Crystal & Symmetry & Case & measured & Functional & Remark & Result \\
\hline
Cs(NH3)2Te & C2/c & - & - & r2SCAN+rVV10 & - & EFG V$_{zz}$ (Cs) -10.3 ×10²¹ V/m²; cesium electric field gradient (EFG) asymmetry parameter 0.54; size of the Cs NMR quadrupolar coupling C$_Q$ 0.854 MHz; highest Cs NQR frequency 0.177 MHz; EFG V$_{zz}$ (N) -7.27 ×10²¹ V/m²; nitrogen electric field gradient (EFG) asymmetry parameter 0.04 \\
Sr$_4$MnTiO$_8$ & Cmmm & - & - & r2SCAN+U & - & average vibrational frequency of the strontium atoms 146 cm⁻¹; average vibrational frequency of the manganese atoms 343 cm⁻¹; average vibrational frequency of the titanium atoms 320 cm⁻¹; average vibrational frequency of the oxygen atoms 392 cm⁻¹ \\
ordered In$_{0.5}$Ga$_{0.5}$S$_{0.5}$Se$_{0.5}$ & R3m & -2% equibiaxial strain in (0001) & - & vdW-DF-cx & - & calculated band gap 0.91 eV \\
UH8C14O6 & C2/m & - & - & r2SCAN+rVV10 & elastically unstable & calculated density 2.63 g/cc \\
BaNb$_2$O$_6$ & Pbam & - & - & r2SCAN & - & formation energy -3.12 eV atom⁻¹ \\
CsPuNbO$_6$ & Imma & - & - & r2SCAN & - & electron DOS effective mass 5.8 m_0; effective density of states at the conduction band edge at room temperature 3.5e+20 cm⁻³; E(next same-spin CB) − E(lowest CB) 0.00 eV; m$_h$* 5.1 m_0; density-of-states mass m$_d$* for holes 5.6 m_0; effective valence band density of states (300 K) 3.4e+20 cm⁻³ \\
WOF$_3$ & Cmcm & +1.6% equibiaxial strain in (100) & - & LAK & - & calculated band gap 0.00 eV \\
Cu$_2$BeSnSe$_4$ & I$\bar{4}$ & antimony on the tin site & - & HSE06 & - & ε(+/0) − E$_v$ 0.59 eV; E$_c$ − ε(+/0) 0.61 eV; ε(0/−) − E$_v$ 1.14 eV; E$_c$ − ε(0/−) 0.06 eV \\
Sr$_2$P$_2$S$_6$ & P2$_1$/c & hydrogen interstitial defect, in the growth regime where the defect forms most readily & - & r2SCAN with HSE06 band edges & - & formation energy in the +1 charge state with the Fermi level at the valence band maximum -0.33 eV; formation energy in the 0 charge state with the Fermi level at the valence band maximum 2.29 eV; formation energy in the -1 charge state with the Fermi level at the valence band maximum 4.34 eV \\
YCu$_2$Zn$_3$ & P6/mmm & scandium on the yttrium site, site fraction 1/6 & - & r2SCAN & - & ΔE$_{sub}$ 0.44 eV \\
Mo$_2$Rh$_2$Pt & C2/c & - & - & r2SCAN & - & L* 84; a* (CIELAB colour) 0.00; b* (CIELAB color) 0.00; C* (CIELAB color) 0.00 \\
ZrSnSi2O7 & C2 & - & - & r2SCAN & - & C$_{46}$ 29.9 GPa \\
BeInAlSe4 & I-4 & - & - & r2SCAN shifted to the HSE06 gap & - & calculated offset of the absorption onset above the band gap 0.05 eV; direct-transition absorption onset at α = 10 × 10⁴ cm⁻¹ 3.44 eV; direct absorption coefficient at 589 nm 0.00 per μm; photovoltaic efficiency limit of a 0.5 μm film from direct optical transitions 9.3 % \\
BiInSe$_3$ & R3m & - & - & r2SCAN+rVV10 & - & Bi root mean square displacement (1D RMSD) at 0 K 0.037 Å; In root mean square displacement (1D RMSD) at 0 K 0.045 Å; Se root mean square displacement (1D RMSD) at 0 K 0.046 Å \\
Li$_4$NiMoO$_6$ & C2 & - & - & r2SCAN+U & - & magnetisation μ$_{0M}$ 0.22 T \\
ordered Mg$_{0.5}$Zn$_{0.5}$Te & P3m1 & - & - & r2SCAN+rVV10 & - & electron DOS effective mass 0.15 m_0; effective density of states at the conduction band edge at room temperature 1.5e+18 cm⁻³; energy separation to the next conduction band 1.53 eV; m$_h$* 0.97 m_0; density-of-states mass m$_d$* for holes 1.6 m_0; effective valence band density of states (300 K) 5.2e+19 cm⁻³ \\
Sc$_3$Cu$_2$Al$_7$ & R$\bar{3}$m & - & - & r2SCAN & - & C$_{11}$ 196 GPa; C$_{12}$ 45.5 GPa; C$_{13}$ 56.5 GPa; C$_{33}$ 213 GPa; C$_{44}$ 78.0 GPa; C$_{14}$ -2.4 GPa \\
non-crystalline niobium hafnium lanthanum titanium oxide (Nb$_{0.4}$Hf$_{0.3}$La$_{0.2}$Ti$_{0.1}$O$_{2.1}$) & - & - & - & r2SCAN+rVV10 & a learned potential made the glass & harmonic vibrational heat capacity per unit mass at 100 K 0.160 J/g·K; harmonic vibrational heat capacity per unit mass at 150 K 0.237 J/g·K; harmonic vibrational heat capacity per unit mass at 200 K 0.296 J/g·K; harmonic vibrational heat capacity per unit mass at 250 K 0.340 J/g·K; harmonic vibrational heat capacity per unit mass at room temperature 0.373 J/g·K; harmonic vibrational heat capacity per unit mass at 400 K 0.415 J/g·K \\
KLiSeO3·2H2O & P1 & - & - & r2SCAN & - & cell volume per atom 12.1 Å3/atom \\
La$_6$TcO$_{12}$ & R$\bar{3}$ & - & - & r2SCAN & - & net spin moment 0.05 μB/atom \\
Li3CeBi2Se6 & C2/m & - & - & r2SCAN shifted to the HSE06 gap & - & refractive index at 589 nm normal to the ab plane 2.82; n (E ∥ a, λ = 589 nm) 2.92; refractive index along the b axis at 589 nm 2.93 \\
Ag$_2$ZnSnTe$_2$S$_2$ & Fmm2 & - & - & r2SCAN + SOC & The undoped crystal's own electrons and holes change the coefficient by 10 μV/K or more up to 10²⁰ per cm³ at 300 K, up to 10²⁰ at 600 K and up to 10²⁰ at 900 K, and the second set's often at heavier doping and lower temperature too. Those values hang on the overlap, and on giving electrons and holes the same relaxation time. r2SCAN can close a real gap. HSE06 gives these bands a gap of 0.24 eV & σ$_{aa}$/τ at zero doping and T = 300 K 3.6 ×10¹⁸ per Ω m s; σ$_{aa}$/τ at zero doping and T = 600 K 8.8 ×10¹⁸ per Ω m s; σ$_{aa}$/τ at zero doping and T = 900 K 17 ×10¹⁸ per Ω m s; conductivity-to-relaxation-time ratio (undoped, b direction, 300 K) 2.4 ×10¹⁸ per Ω m s; conductivity-to-relaxation-time ratio (undoped, b direction, 600 K) 5.2 ×10¹⁸ per Ω m s; conductivity-to-relaxation-time ratio (undoped, b direction, 900 K) 9.4 ×10¹⁸ per Ω m s \\
V(SH)S & P2$_1$/m & - & - & HSE06 & - & calculated single-layer band gap 1.75 eV \\
ordered CGe$_{0.5}$Si$_{4.5}$ & P3m1 & - & - & PBEsol & without LO-TO splitting & ω$_{max}$(Γ) 716 cm⁻¹ \\
CaGeTe2 & Fd-3m & - & - & PET-OMAD-S (machine-learned potential) & - & formation energy -0.80 eV atom⁻¹ \\
Cs$_2$LiVF$_6$ & C2/m & - & - & r2SCAN+U shifted to the HSE06 gap & - & index of refraction at 12° to the a-axis for a wavelength of 589 nm 1.50; refractive index along the b axis at 589 nm 1.51; n (λ = 589 nm, E at 12° to c) 1.52 \\
ordered MgGeAs$_{1.5}$P$_{0.5}$ & C2 & holes & - & r2SCAN + SOC & - & maximum S²σ/τ at room temperature 9.8 ×10¹⁰ W/(m K² s); maximum S²σ/τ at 600 K 32 ×10¹⁰ W/(m K² s); maximum S²σ/τ at 900 K 54 ×10¹⁰ W/(m K² s) \\
K$_2$TeI$_6$ & P2$_1$/c & hydrogen interstitial defect & - & DD-RSH-CAM & - & ε(+/0) − E$_v$ 1.56 eV; E$_c$ − ε(+/0) 1.13 eV; ε(0/−) − E$_v$ 1.83 eV; E$_c$ − ε(0/−) 0.86 eV \\
Mg$_2$TiO$_4$ & P4$_1$22 & - & a = 5.975, c = 8.414 Å (powder diffraction), density 3.52 g/cm³ (tetragonal) & HSE06 & - & length of lattice vector a 5.969 Å; lattice constant c 8.389 Å; calculated density 3.566 g/cc; mean nearest-neighbour distance 1.945 Å \\
TiSnO$_4$ & Cm & - & - & r2SCAN & - & C$_{44}$ 82.3 GPa; C$_{55}$ 129 GPa; C$_{66}$ 76.0 GPa; C$_{15}$ 28.5 GPa; C$_{25}$ 67.6 GPa; C$_{35}$ 28.1 GPa \\
Li$_2$VI$_3$F & Immm & - & - & HSEsol & - & net spin moment 0.43 μB/atom \\
TaFe4Ag & F-43m & - & - & r2SCAN & - & Fermi-level DOS projected onto Ta 5d orbitals (per eV per Ta atom) 1.24; Fermi-level DOS projected onto Fe 3d orbitals (per eV per Fe atom) 1.19; Fermi-level DOS projected onto Ag 4d orbitals (per eV per Ag atom) 0.17 \\